Calculated properties

## trigonal ScGaPAs in P3m1, trigonal
PW91 results
volume per atom: 25.2 Å³/atom

## AgCrSe2 in R3m
r2SCAN+rVV10 results
net magnetic moment μ: 0.00 μ_B/atom
experimental value: saturation moment per atom = 0.7 μB (hexagonal delafossite-type, polar R3m, single crystal, in a saturating field, pulsed-field magnetization)

## orthorhombic Tl2CuBrF3 in Aea2, orthorhombic
r2SCAN results
remark: the magnetic order is undecided
largest local moment: 0.69 Bohr magnetons
magnetisation μ0M: 0.00 T
E(lowest non-FM order) − E(FM): 0.0 meV per magnetic atom

## tetragonal Ta3W5ReRu in P4mm, tetragonal
r2SCAN results
mean absorption cross section per unit volume of a small sphere in water at wavelengths from 700 to 1350 nm: 3.3 μm² per μm³
mean absorption cross section per unit volume of a small sphere in water at wavelengths from 400 to 700 nm: 10.8 μm² per μm³

## Hf2Au in I4/mmm
PBE results
density of states within about 0.2 eV of the Fermi energy: 0.364 states/eV per atom
average electron speed at the Fermi level: 4.976 10⁵ m/s

## rhombohedral Li3Pd2Bi2 in R3m, rhombohedral, wavelength: 633, thickness: 10
PBEsol results
smallest principal plasma frequency ħω_p: 5.44 eV
optical transmission window width above the lowest-energy plasmon: 0.00 eV
reflectance (633 nm): 75 %
Q_LSP (−ε′/ε″) at 633 nm: 2.21
perceptual lightness L*: 71
colour coordinate a*: 31

## trigonal LiCaAlH6 in P312, trigonal
r2SCAN results
E_form: -0.38 eV/atom

## CeNi2 in Fd-3m
r2SCAN results
net magnetic moment μ: 0.00 μ_B/atom